DFT results

Q: What does MS-B86bl give for Re substituting for Nb (5-fold site) in gamma-Nb4N3 (I4/mmm) (1 in 20)?
A: The density of states within about 0.4 eV of the Fermi level is 0.370 states/eV per atom.

Task: estimate the DFT-r2SCAN result for Ba4PaIr3O12 (R-3m).
Answer: electron density of states mass 5.6 m_e, effective density of conduction states at 300 K 3.4e+20 per cm³, distance to the next conduction band 1.06 eV, hole mass 2.1 m_e, hole density of states mass 4.0 m_e and effective density of valence states at 300 K 2e+20 per cm³

Task: estimate the DFT-r2SCAN result for Y3Au4Ge2Si2 (Immm).
Answer: states at Fermi level with spin-orbit coupling 0.17 per eV per atom

Task: estimate the DFT-r2SCAN result for Sc2InC MAX phase.
Answer: mean Bader charge (Sc) 1.64 e, mean Bader charge (In) -1.04 e and mean Bader charge (C) -2.24 e

Task: estimate the DFT-PBEsol result for Fe3Pd5 (P4/mmm) (-2.4% [100] uniaxial strain).
Answer: net moment 1.3 μB/atom

Q: What does DFT-r2SCAN give for Y2MgNi3Ge4 (P-4m2)?
A: The states at the Fermi level is 0.36 per eV per atom.

Q: What does rev-vdW-DF2 give for Zn3HgW2O8 (P1) (+1.2% [001] uniaxial strain)?
A: The theoretical smallest direct gap is 1.372 eV.

Q: What does DFT-r2SCAN give for Ti3SnO7 (P21/m)?
A: The electrons per atom (filled shells, Ti 3d) is 1.9, the band centre from the valence band top (filled shells, Ti 3d) is -4.55 eV, the electrons per atom (filled shells, Sn 5s) is 1.7, the band centre from the valence band top (filled shells, Sn 5s) is -3.77 eV, the electrons per atom (filled shells, Sn 5p) is 1.0 and the band centre from the valence band top (filled shells, Sn 5p) is -3.62 eV.

Q: What does DFT-r2SCAN give for Hf4Mn3Ru (P4/mmm)?
A: The bulk modulus is 145 GPa.

Task: estimate the DFT-HSE06 result for LiGaGe (P63mc).
Answer: theoretical band gap 0.1 eV

Task: estimate the DFT-r2SCAN result for Y3O4Br (Cmcm).
Answer: density 5.39 g/cm³, energy above competing phases 47 meV/atom and cohesive energy 6.72 eV/atom

Q: What does r2SCAN+rVV10 give for amorphous Zn38Sn33In29 oxide (remark: a learned potential made the glass)?
A: The Cahill-Pohl minimum thermal conductivity at 300 K is 0.92 W/(m K), the Cahill-Pohl minimum thermal conductivity at high temperature is 1.0 W/(m K), the longitudinal speed of sound is 4.96 km/s and the transverse speed of sound is 2.51 km/s.

Q: What does DFT-r2SCAN give for Sr3Zn2P4 (C2/m) (at a temperature of 600 K)?
A: The frequency below which heat is carried in 100 nm grains (50%) is 61 cm-1 and the frequency below which heat is carried in 100 nm grains (90%) is 145 cm-1.

Q: What does GW (G0W0 from r2SCAN) give for AgBiS2 (R-3m)?
A: The theoretical least direct gap is 1.76 eV, the quasiparticle weight at valence top is 0.76, the quasiparticle weight at conduction bottom is 0.79 and the theoretical least direct gap with spin-orbit coupling is 1.33 eV.

Task: estimate the DFT-r2SCAN result for Zr2Ti2CrN5(110) (I4/mmm) (8.7 Å thick film).
Answer: mean distance to the nearest neighbour 2.086 Å, distance between the film's outermost nuclei 6.812 Å and shortest distance between two atoms 1.949 Å

Task: estimate the r2SCAN + SOC result for BaAuTeF (P4/nmm).
Answer: valence spin splitting 0.00 meV, valence spin splitting coefficient α 0.00 eV Å, conduction spin splitting 0.00 meV and conduction spin splitting coefficient α 0.00 eV Å

Q: What does DFT-HSE06 give for B2 ScP (remark: doubtful)?
A: The mean Fermi velocity is 3.489 10⁵ m/s.

Q: What does DFT-r2SCAN give for Ni2Cu3 (P-3m1)?
A: The lowest optical phonon at the zone centre (negative if imaginary) is 86.36 cm⁻¹.

Task: estimate the DFT-HSE06 result for α-MnB2O4.
Answer: theoretical least direct gap 6.05 eV

Q: What does r2SCAN + SOC give for electrons in ScCl3 (R-3) (remark: The electrons are so heavy that they may hop rather than move in bands, which the calculation assumes)?
A: The Seebeck coefficient at 900 K (doping 1e+18 per cm³) is -863 μV/K, the Seebeck coefficient at 900 K (doping 1e+19 per cm³) is -664 μV/K, the Seebeck coefficient at 900 K (doping 1e+20 per cm³) is -466 μV/K and the Seebeck coefficient at 900 K (doping 1e+21 per cm³) is -265 μV/K.

Q: What does G0W0 and the Wannier-Mott model, for the lowest exciton, which may be dark or indirect give for AgBiP2Se6 (R-3) (based on the r²SCAN-rVV10 crystal structure) (remark: with the binding by the Wannier–Mott model)?
A: The theoretical optical gap is 2.18 eV.
Experimentally, AgBiP2Se6 (R-3) has a band gap of 1.6 eV (an indirect gap, at 20 K, by optical transmission, on a thin flake).

Q: What does DFT-r2SCAN give for CoSbS (P213)?
A: The energy of formation is -0.3 eV/atom.

Task: estimate the DFT-r2SCAN result for Zr3NiO (Cmcm) (at a temperature of 600 K).
Answer: median free path (heat carriers) 18 nm, median speed (heat carriers) 2.9 km/s and median lifetime (heat carriers) 5.4 ps

Q: What does EAM (force field) give for Ti2CuAl5 (Cmmm) (remark: without LO-TO splitting)?
A: The top optical phonon is 301 cm-1.